formula	space group	system	theory	remark	ΔEf [eV atom⁻¹]	lab value
CeLa₂Rb₂O₆	No. 12	-	r2SCAN	-	-3.03	-
Y₂GeTe	No. 160	-	r2SCAN+rVV10	-	-1.35	-
CuZrSi₂	No. 129	-	PET-OMat-S (machine-learned potential)	-	-0.52	-
CsAcSe2	P63/mmc	-	LDA	-	-1.81	-
Sn₂HfSiO₈	No. 25	-	PBEsol	-	-2.38	-
HfZrTeSe	Pm	2 + 2 superlattice	MACE-MPA-0 (machine-learned potential)	-	-0.92	-
AgAu₂W	No. 123	-	vdW-DF3-opt1	-	0.19	-
ZrPO4	Cm	-	r2SCAN	-	-2.95	-
Co₃O₂F₄	No. 2	-	r2SCAN+U	-	-1.82	-
Zr₂MnNa₂Se₆	No. 12	-	r2SCAN+rVV10	-	-1.43	-
SnCoF₆	No. 148	-	r2SCAN+U	-	-2.61	-
Ti2NiPd6	Fmmm	-	r2SCAN	-	-0.53	-
BaYGe2	Cmcm	-	r2SCAN	-	-0.79	-
AuW₃	No. 223	-	PBEsol	-	0.30	-
Nb₂PtS₄Se₂	No. 12	-	rVV10	-	-0.86	-
VGeAs	No. 107	-	optB88-vdW	-	-0.06	-
CSe₂	No. 64	-	RPA@r2SCAN	-	0.64	-
GaCoCe	No. 12	-	PBEsol	-	-0.57	-
AgMnInTe3	I-42d	-	r2SCAN	-	-0.45	-
Ca2ZnSn	Fm-3m	-	r2SCAN	-	-0.55	-
orthorhombic W₃Al₂O₁₂	-	-	BEEF-vdW	-	-2.45	-
MoTi₂As₅	No. 187	-	r2SCAN+rVV10	-	-0.48	-
InNi₆Mn	No. 123	-	SevenNet-l3i5 (machine-learned potential)	-	-0.09	-
RbMgPO4·6H2O	Pmn21	-	r2SCAN+rVV10	-	-1.56	-
rutile-type PdF₂	No. 136	-	r2SCAN	-	-1.41	formation enthalpy -495 kJ/mol (at 298 K, by solution calorimetry)
Fe5Ga3Sn2	Cmcm	-	r2SCAN	-	0.03	-
CuGdCaSeS₂	No. 63	-	r2SCAN	-	-1.81	-
Ba₃STe₂	No. 164	-	PET-OMAD-S (machine-learned potential)	-	-1.85	-
W₇Mn₂	No. 164	-	optPBE-vdW	-	0.12	-
Fe₂CoO₄	No. 74	-	revPBE+D3	D3 may have made this false	-1.12	Fe2CoO4 (Fd-3m): formation enthalpy -1.61 eV/atom (298 K)
RuPt2Zn	I-4m2	-	PET-OMat-S (machine-learned potential)	-	-0.11	-
Cu₂Cs₃F₇	No. 139	-	r2SCAN	-	-2.41	-